[r2SCAN meta-GGA] LiYbO2 [I41/amd]: bulk modulus B = 106 GPa
[DFT-LDA] sodium magnesium arsenide (NaMgAs) [#129], -2% isotropic strain within the (001) plane: electron band mass = 0.12 mₑ
[r2SCAN+U] CoO2H [#58], treated as non-magnetic: V/N = 7 Å3/atom [experiment: CoO2H (P63/mmc): volume 7.77 Å³/atom (diffraction)]
[r2SCAN meta-GGA] strontium copper manganese oxide (SrCuMn2O6) [#12]: relative volume expansion due to spin polarization = 3.86 %, Σ_M = 2.13 %
[r2SCAN+U] potassium uranium oxide (K3U4O12) [#99]: total magnetic moment per atom = 0.0 μB per atom
[r2SCAN meta-GGA] InSnTe2 [R-3m]: total magnetic moment per atom = 0.0 μB per atom
[DFT-LDA] defect chalcopyrite ZnGa2S4 [I-4]: harmonic mean of the directional hole effective masses = 0.424 mₑ
[r2SCAN meta-GGA] intermetallic Hf6Ta4Co7 [#139]: total magnetic moment per atom = 0.0 μB per atom
[PBE+D3(BJ)] HfTaSe4 [C2/m], sheet, 1 layer: cleaving energy = 0.5 J/m2
[PBEsol, quasi-harmonic to first order] neodymium ruthenium beryllium carbide (NdRu2BeC) [#63]: PBEsol mean coefficient of linear thermal expansion (CLTE) between 300 and 1000 K = 8.2 ppm/°C, direction-averaged linear CTE at 300 K from PBEsol = 7.2 ppm/°C, mode-averaged Grüneisen parameter at 300 K calculated with the PBEsol functional = 1.55, (∂P/∂T)_V at 300 K from PBEsol = 3.75 MPa/K
[r2SCAN+D4] beta-SbBr3: V/N = 35 Å3/atom [experiment: volume 34.31 Å³/atom (diffraction)]
[DFT (PBE)] magnesium zinc oxide (MgZnO2) [#123], -1.2% isotropic strain within the (001) plane: electron band mass = 0.25 mₑ